Simulation summary

Compound; Space group; System; Theory; Remark; Result; measured
Mg4Pt2GaGe; P-6m2, No. 187; -; r2SCAN meta-GGA; -; "unit cell dimension a 4.368 Å; c-axis lattice parameter 8.543 Å; crystal density 7.407 g/cc; ⟨d_NN⟩ 2.666 Å; closest atom–atom distance 2.522 Å"; -
KHgCoCl5; C2/c, No. 15; -; r2SCAN+U+rVV10; -; "average QTAIM charge of K 0.88 e; average QTAIM charge of Hg 0.97 e; average QTAIM charge of Co 1.23 e; average QTAIM charge of Cl -0.62 e"; -
Heusler TmPd2Sn; -; -; r2SCAN meta-GGA; -; "ratio of absorption cross-section to particle volume for a small sphere suspended in water at wavelengths of 400 to 700 nm 25 μm²/μm³; ratio of absorption cross-section to particle volume for a small sphere suspended in water at wavelengths of 700 to 1350 nm 5.9 μm²/μm³"; -
Ba2Sb2O5; P21/c, No. 14; -; r2SCAN meta-GGA; -; "one-dimensional rms displacement of Ba atoms at 298 K 0.101 Å; one-dimensional rms displacement of Sb atoms at 298 K 0.091 Å; one-dimensional rms displacement of O atoms at 298 K 0.126 Å"; -
orthorhombic Y2W3O12; -; chlorine substituting for oxygen, Wyckoff position 8d at (0.16, 0.14, 0.21); r2SCAN with HSE06 band edges; -; "number of unpaired electrons (q = +1) 0.00; number of unpaired electrons (q = 0) 1; number of unpaired electrons (q = -1) 0.00"; -
BaCdP; C2/m, No. 12; -; r2SCAN+rVV10; -; "EFG V_zz (P) 2.27 ×10²¹ V/m²; electric field gradient asymmetry η at the phosphorus nucleus 0.74"; -
ordered Zr0.5Ti0.5Au3; C2/m, No. 12; -; r2SCAN meta-GGA; -; bulk modulus 157 GPa; -
LaY3O6; Ia-3, No. 206; -; r2SCAN meta-GGA; -; energy separation between the two highest valence bands 0.00 eV; -
YNi2Zn; P63/mmc, No. 194; -; r2SCAN meta-GGA; -; "interband part of Im ε(ω) at a photon energy of 3 eV 9.9; interband part of Im ε(ω) at a photon energy of 5 eV 5.1"; -
Cr3Ni5; Cmmm, No. 65; -; MEAM (force field); -; min. optical phonon freq. at Γ (imag. as negative) 140.7 cm^-1; -
Ta3AlC2; P63/mmc, No. 194; mercury substituting for aluminum, doped with 25% mercury; r2SCAN+SOC; -; N(E) within ~0.4 eV of E_F 0.286 states/eV per atom; -
HoWB4; Pbam, No. 55; temp. 600 K; r2SCAN meta-GGA; -; "frequency below which phonons contribute 50% of κ_L 86 cm^-1; frequency below which phonons contribute 90% of κ_L 158 cm^-1"; -
YWN3; Ama2, No. 40; (100) surface, film thickness 5.6 Å; HSEsol; -; computed bandgap 2.62 eV; -
HfSiS; P4/nmm, No. 129; -; r2SCAN meta-GGA; -; "G 99.0 GPa; Young's modulus E 240 GPa; Poisson's ratio (μ) 0.21; crystal density 7.94 g/cc; inverse volume compressibility 139 GPa; elastic anisotropy (universal index) 0.21"; -
ordered Mg0.5Zn0.5Se; Cmmm, No. 65; 1/1 superlattice; GLLB-SC; -; electron effective mass m* 0.19 mₑ; -
amorphous Si48Mg39Ta13 oxide; -; -; a learned potential; -; "density (d) 3.393 g/cc; total atomic number density 74.528 atoms/nm³; coordination number averaged over all cations 4.498"; -
HTeSe2; C2/m, No. 12; -; r2SCAN+rVV10; -; "H 1s partial density of states at the Fermi level per eV per H atom 0.008; Te 5s partial density of states at the Fermi level per eV per Te atom 0.026; Te 5p partial density of states at the Fermi level per eV per Te atom 0.36; Se 4p partial density of states at the Fermi level per eV per Se atom 0.18"; -
La2CuP2O; C2/m, No. 12; temp. 300 K; r2SCAN meta-GGA; -; "median MFP of heat-carrying phonons 39 nm; median v_g of heat-carrying phonons 2.6 km s⁻¹; τ_median of heat-conducting phonons 13 ps"; -
VP2O7; P-1, No. 2; -; r2SCAN+U; -; "opposite-spin valence band edge below the VBM 1.23 eV; spin splitting between the conduction band edges 0.83 eV"; -
RbSb2Te4; P-1, No. 2; -; r2SCAN+rVV10; -; "mean Rb Bader volume 29.7 Å^3; mean Sb Bader volume 27.8 Å^3; mean Te Bader volume 41.4 Å^3"; -
Y2HfRh5B2; P4/mbm, No. 127; -; r2SCAN meta-GGA; -; g(E_F) 0.23 per eV per atom; -
HfVO4; C2/m, No. 12; -; r2SCAN+U; the magnetic order is undecided; magnetic moment 0.17 μB/atom; -
K3LiU2Te6; C2/m, No. 12; -; HSE06 hybrid DFT; -; computed direct band gap 1.93 eV; -
amorphous Ti47Zn34Nb19 oxide; -; -; r2SCAN+rVV10; a learned potential made the glass; "mass per unit volume 4.592 g/cc; elastic modulus 104.891 GPa; average number of nearest neighbors per cation 5.226; average bond length 1.958 Å; ΔE_form -2.775 eV atom⁻¹"; -
La3ONS2; C2/m, No. 12; valence-band holes; HSE06 with spin–orbit coupling; -; "thermopower S with 1e+18 carriers/cm³ at 600 K 783 uV/K; thermopower S with 1e+19 carriers/cm³ at 600 K 584 uV/K; thermopower S with 1e+20 carriers/cm³ at 600 K 386 uV/K; thermopower S with 1e+21 carriers/cm³ at 600 K 188 uV/K"; -
LaCoO3; C2/c, No. 15; -; HSE06 hybrid DFT; -; "computed direct band gap 3.78 eV; computed band gap with SOC 3.64 eV"; LaCoO3 (rhombohedral distorted perovskite, R-3c): band gap = 0.6 eV
YAgZn4; P6/mmm, No. 191; -; r2SCAN meta-GGA; -; "plasma energy 5.87 eV; RMS Fermi velocity 7.43 ×10⁵ m/s; figure of merit ρ_0λ 11.1 ×10⁻¹⁶ Ω m²; lowest plasma frequency ω_p 5.50 eV; maximum plasma energy ħω_p 6.05 eV; resistivity–mean free path product along the best axis 10.7 ×10⁻¹⁶ Ω m²"; -
RaCuFeF7; C2, No. 5; -; r2SCAN+U; -; "magnitude of the Cu spin magnetic moment with spin-orbit coupling 0.79 μ_B; magnitude of the Fe spin magnetic moment with spin-orbit coupling 4.02 μ_B"; -
MnCrSbF6; C2/c, No. 15; -; r2SCAN+U; -; "NN Cr–F separation 1.94 Å; NN Mn–F separation 2.08 Å; NN Sb–F separation 2.21 Å"; -
cubic CaS(100)/orthorhombic Sb2S3(100) stack; -; -; r2SCAN+rVV10; -; "separation work 0.278 J/m²; shortest distance across the interface 3.08 Å; dipole potential step across the interface -0.0620 eV"; -
TmCoC; P42/mmc, No. 131; -; r2SCAN meta-GGA; -; g(E_F) 0.29 per eV per atom; -
RbSrInCl6; P-31c, No. 163; -; r2SCAN+rVV10; -; ΔE_f -2.12 eV atom⁻¹; -